DFT results

We ran r²SCAN on Hf4Fe3Al16 in P4/mmm and found that its mean atomic volume is 16 Å^3/atom.

As measured, Ce2CdO2Se2 (P42/nmc) has a volume of 21.54 Å³/atom (293 K, diffraction). We ran r²SCAN on Ce2CdO2Se2 in P42/nmc and found that its mean atomic volume is 22 Å^3/atom.

We ran PET-OMat-S (machine-learned potential) on SrBiFeSnO6 in R3 (remark: not the ground state) and found that its mean atomic volume is 13 Å^3/atom.

When La8Nb7O22 in Ccc2 is calculated with r²SCAN, the mean atomic volume is 13 Å^3/atom.

When CePuPBr2 in P3m1 is calculated with r2SCAN+rVV10, the mean atomic volume is 29 Å^3/atom.

When NiIr2Pt in P4mm is calculated with r²SCAN, the mean atomic volume is 14 Å^3/atom.

When Gd(OH)2Br in P2_1/m is calculated with r2SCAN+rVV10, the mean atomic volume is 13 Å^3/atom.

Experimentally, unstrained Ba2MnP2O8 (P21/c) has a volume of 14.89 Å³/atom (diffraction). When Ba2MnP2O8 in C2/m (+0.8% biaxial strain in the (001) plane) is calculated with r²SCAN, the mean atomic volume is 17 Å^3/atom.

When Rb2NaCaF6 in Fm-3m (at 6 GPa) is calculated with r²SCAN, the mean atomic volume is 15 Å^3/atom.

We ran r²SCAN on LiTlCaF6 in P42nm and found that its mean atomic volume is 14 Å^3/atom.

We ran r²SCAN on AuAlS2 in R-3m and found that its mean atomic volume is 19 Å^3/atom.

When Tl3YbCl6 in P2_1/c is calculated with r2SCAN+rVV10, the mean atomic volume is 30 Å^3/atom.